First-principles data

- Ti3CO3 in P21/m: DFT (r2SCAN) bulk elastic modulus 167 GPa
- Rb6OCl4 in No. 167: r2SCAN+rVV10 bulk elastic modulus 17 GPa
- rocksalt HfN: r2SCAN+rVV10 bulk elastic modulus 289 GPa [experiment: bulk modulus = 306 GPa (rock salt, from single-crystal elastic constants)]
- Y4AlSi3 in No. 25: DFT (r2SCAN) bulk elastic modulus 86 GPa
- InWO4 in Cmmm: MACE-MPA-0 (machine-learned potential) (remark: doubtful: it relaxed to a cell whose proportions differ from the given one's by over 8%) bulk elastic modulus 182 GPa
- Ca3At4I2 in P-1: rVV10 bulk elastic modulus 16 GPa
- Au7Pd2In2 in No. 71: MACE-MPA-0 (machine-learned potential) bulk elastic modulus 109 GPa
- Sr3Ca3Ag4 in No. 38: DFT (r2SCAN) bulk elastic modulus 29 GPa
- PaIn in No. 123: DFT (LDA) bulk elastic modulus 96 GPa
- monoclinic ZrO2: MS2 bulk elastic modulus 179 GPa [experiment: bulk modulus = 187 GPa (single crystal, average of single-crystal elastic constants from Brillouin scattering)]
- Ta2Pt9Al in No. 123: DFT (r2SCAN) bulk elastic modulus 265 GPa
- TlGaSSe in No. 156: rev-vdW-DF2 bulk elastic modulus 27 GPa
- CaNiRhGe2 in No. 119: DFT (r2SCAN) bulk elastic modulus 103 GPa
- Ni2Fe3Sb(PO4)6 in No. 146: r2SCAN+U bulk elastic modulus 144 GPa
- C8H6O2N2S4 in No. 2: r2SCAN+rVV10 bulk elastic modulus 14 GPa
- LiTaRuSi in F-43m: DFT (r2SCAN) bulk elastic modulus 199 GPa
- SrCaAg2P2 in P-3m1: DFT (r2SCAN) bulk elastic modulus 65 GPa
- Sr2Ni in Pnma: r2SCAN+rVV10 bulk elastic modulus 16 GPa
- YRhSi3 in I4mm: DFT (r2SCAN) bulk elastic modulus 130 GPa
- Ba4GeO in No. 15: DFT (r2SCAN) bulk elastic modulus 13 GPa
- TaWO5 in No. 15: r2SCAN+U bulk elastic modulus 226 GPa
- C6H6CdN4O4 in No. 2: r2SCAN+rVV10 bulk elastic modulus 19 GPa
- Chevrel-phase DyMo6Se8: DFT (r2SCAN) bulk elastic modulus 81 GPa
- AgCrF6 in No. 2: r2SCAN+U+rVV10 bulk elastic modulus 40 GPa
- ilmenite-type TiSnO3: r2SCAN+rVV10 bulk elastic modulus 44 GPa [experiment: bulk modulus = 23 GPa (synchrotron powder diffraction in a diamond anvil cell to 19 GPa)]
- CaRuIrAs2 in No. 119: DFT (r2SCAN) bulk elastic modulus 85 GPa
- NaMgRhH6 in No. 216: DFT (r2SCAN) bulk elastic modulus 54 GPa
- Rb4Al2S5 in Pna21: r2SCAN+rVV10 bulk elastic modulus 26 GPa
- Ca3AuSn2 in No. 123: DFT (r2SCAN) bulk elastic modulus 47 GPa
- In2GeS in No. 122: DFT (r2SCAN) bulk elastic modulus 52 GPa
- Pt12CoNi2 in No. 87: EAM (force field) bulk elastic modulus 280 GPa
- Cu2AlGaCl8 in No. 5: DFT-PBEsol bulk elastic modulus 8 GPa